Computed values

G0W0 with spin-orbit coupling predicts that In2TeSe (P-3m1) has a calculated band gap of 1.1 eV. r²SCAN+U gives VO2Te (C2/m) a calculated band gap with spin-orbit coupling of 0.00 eV. r²SCAN gives rhombohedral Ba2YBiO6 (R-3, #148) a mean Bader basin volume (Ba) of 23.5 Å³, a mean Bader basin volume (Y) of 11.9 Å³, a mean Bader basin volume (Bi) of 12.1 Å³ and a mean Bader basin volume (O) of 14.6 Å³. r²SCAN gives the (101) surface of BaSr2GaO4F (I4/mcm) (ending in half a plane of O2F over Sr) a surface energy of 1.0 J/m². r²SCAN predicts that Hf3Ni4Ge4 (Immm) has a volume of 15 Å³ per atom. r²SCAN+rVV10 predicts that the trigonal PbSb2O6 (11-20)/rhombohedral MnTiO3 (0001) interface has a work of separation of 1.50 J/m², a shortest distance across of 1.87 Å and an interface dipole of 0.99 eV. r²SCAN predicts that GdMnSi (P4/nmm) has a states at the Fermi level of 0.37 per eV per atom. r²SCAN+rVV10 gives MnSbS2Br (C2/m) (-2% biaxial strain in the (001) plane) a largest spin moment on one atom of 4.475 μB. r²SCAN predicts that tetragonal YCo4Sn2Ge4 (I-42m, #121) has an electrons per atom (filled shells, Y 4d) of 2.2, a band centre from the Fermi level (filled shells, Y 4d) of -3.39 eV, an electrons per atom (filled shells, Co 3d) of 8.1, a band centre from the Fermi level (filled shells, Co 3d) of -2.10 eV, an electrons per atom (filled shells, Sn 5s) of 1.4 and a band centre from the Fermi level (filled shells, Sn 5s) of -8.17 eV. r²SCAN predicts that Heusler NbNi2Sn has a lattice constant a of 6.149 Å, a density of 9.399 g/cm³ and a mean distance to the nearest neighbour of 2.663 Å. When NbNi2Sn (Fm-3m) is measured, a = 6.157 Å (experimental value quoted from Waki et al.) and the density is 9.34 g/cm³ (AlCu2Mn type, powder, X-ray density). HSE06 with spin–orbit coupling predicts that CuGa2AsSe2 (I-4m2) has a undoped conductivity over relaxation time (600 K) of 0.0010 ×10¹⁸ per Ω m s and a undoped conductivity over relaxation time (900 K) of 0.029 ×10¹⁸ per Ω m s. r²SCAN predicts that Cs2AgBiCl6 double perovskite (Fm-3m, #225) has a lattice constant a of 10.827 Å. In experiments on it, a = 10.777 Å (double perovskite). r²SCAN predicts that triclinic Fe13Ge2 (P-1, #2) has a nearest neighbours (Fe–Fe) of 2.42 Å and a nearest neighbours (Fe–Ge) of 2.48 Å. r²SCAN+SOC predicts that a neutral Si vacancy (next to 4 Si) in a sheet of Si2Te (24-atom cell, Si-rich) (remark: doubtful: it includes the strain energy of another functional's geometry) has a defect formation energy of 2.6 eV. r²SCAN predicts that GdNi3 (R-3m) has a largest atomic moment of 7.14 μB, a magnetisation of 1.34 T and a size of the spin polarisation at Fermi level of 37 %. Experimentally, it has a saturation moment per atom of 1.64 μB. r²SCAN predicts that rhombohedral LaRhF6 (R-3, #148) (remark: doubtful: it relaxed to a cell whose proportions differ from the given one's by over 8%) has a mean electron mass of 2.15 electron masses. r²SCAN with spin–orbit coupling gives cubic antiperovskite Ca3PN a undoped Seebeck coefficient (600 K) of -74 μV/K and a undoped Seebeck coefficient (900 K) of -59 μV/K. r²SCAN+U predicts that orthorhombic PuAmO3 (Pnma, #62) has a net moment of 2.2 μB per atom. r²SCAN+rVV10 predicts that trigonal TlYGeCl6 (P312, #149) has an elastic constant (C11) of 36.5 GPa, an elastic constant (C12) of 27.8 GPa, an elastic constant (C13) of 14.7 GPa, an elastic constant (C33) of 16.7 GPa, an elastic constant (C44) of 8.3 GPa and an elastic constant (C15) of 3.9 GPa. r²SCAN+U predicts that monoclinic FeNbO4 (P2/c) (at 600 K) has a cubic forces at classical thermal displacements percent of harmonic of 20, a four phonon percent of heat carrying phonons scattering of 9 and a tunnelling percent of conductivity of 20. r²SCAN predicts that orthorhombic NiRh3Ga4 (Fmmm, #69) has a permittivity at 633 nm (ε1) of 1.5 and a permittivity at 633 nm (ε2) of 13. r²SCAN predicts that ferroelectric LiTaO3 (R3c) has a band gap's slope at 300 K of -0.91 meV/K, a band gap's zero point shift of -626 meV, a band gap's shift at 300 K of -779 meV, a band gap's change from 0 to 300 K of -153 meV and a mean electronic permittivity of 4.60. Experimentally, it has an electronic permittivity of 4.53 (single crystal, along c, 300 K, infrared reflectivity fit). HISS gives the (11-20) surface of AgCl (R3m) (4.2 Å film) (remark: doubtful: it includes the strain energy of another functional's geometry) a surface energy of 0.1 J/m². a learned potential (on structures that it relaxed and DFT didn't) gives rhombohedral Mg3Ni(O2)4 (R-3, #148) (ion: O, by: vacancy, charge: -2, directions: 1) (remark: here with no correction for the supercell's size) a migration barrier for O²⁻ by vacancies along the easiest path, by a learned potential of 1.88 eV.